DFT results

According to DFT-PBEsol, MgS (P4$_2$/mnm, no. 136) has a lowest optical phonon at the zone centre (negative if imaginary) of 41.79 cm⁻¹, a mean linear thermal expansion coefficient at 300 K of 3.557 10⁻⁶/K, a mean Grüneisen parameter at 300 K of 0.344, a heat capacity at constant pressure at 300 K of 44.00 J/(mol K) and an entropy at 298.15 K of 52.68 J/(mol K). Experiment gives MgS (Fm-3m) a heat capacity of 45.6 J/(mol K) (298.15 K, evaluated compilation). Experiment gives MgS (cubic, Fm-3m) a linear thermal expansion coefficient of 14.6 10⁻⁶/K and a standard entropy of 50.3 J/(mol K) (298 K).

According to DFT-r2SCAN, MgPd$_2$Cu (I4/mmm, no. 139) has an energy above hull of 0.0 meV/atom, a cohesive energy of 3.93 eV/atom, a states at Fermi level of 0.22 per eV per atom, an unenhanced Sommerfeld coefficient of 2.08 mJ/(mol K²) and a density of 8.80 g/cm³.

According to PBEsol+DMFT, BaRh$_2$GeP (I4mm, no. 107) has an electronic heat capacity coefficient γ of 5.120 mJ/(mol K²).

According to PBEsol+DMFT, Ba$_4$Ni (Pm$\bar{3}$m, no. 221) has an electronic heat capacity coefficient γ of 11.135 mJ/(mol K²).

According to DFT-r2SCAN, L12 PdCu$_3$ (Pm$\bar{3}$m, no. 221) has an energy above hull of 0.0 meV/atom, a cohesive energy of 4.04 eV/atom, a states at Fermi level of 0.37 per eV per atom, an unenhanced Sommerfeld coefficient of 3.48 mJ/(mol K²) and a density of 9.96 g/cm³. In experiments on PdCu3 (Fm-3m), the Sommerfeld coefficient is 3.08 mJ/(mol K²) (disordered).

At the PBEsol+DMFT level, Nb$_2$MoZn (P4/mmm, no. 123) (uniaxial strain ε = -0.75% along [110]) shows an electronic heat capacity coefficient γ of 4.776 mJ/(mol K²).

At the DFT-r2SCAN level, MnPdGe (P$\bar{6}$2m, no. 189) shows an isochoric heat capacity (50 K) of 26.1 J/(mol K), an isochoric heat capacity (100 K) of 51.9 J/(mol K), an isochoric heat capacity (200 K) of 67.5 J/(mol K), an isochoric heat capacity (298 K) of 71.4 J/(mol K), an isochoric heat capacity (600 K) of 73.8 J/(mol K) and an isochoric heat capacity (1000 K) of 74.4 J/(mol K).

At the DFT-r2SCAN level, Pd$_6$CuZn$_3$ (P2$_1$/m, no. 11) shows an energy above hull of 33 meV/atom, a cohesive energy of 3.71 eV/atom, a states at Fermi level of 0.20 per eV per atom, an unenhanced Sommerfeld coefficient of 4.6 mJ/(mol K²) and a density of 10.63 g/cm³.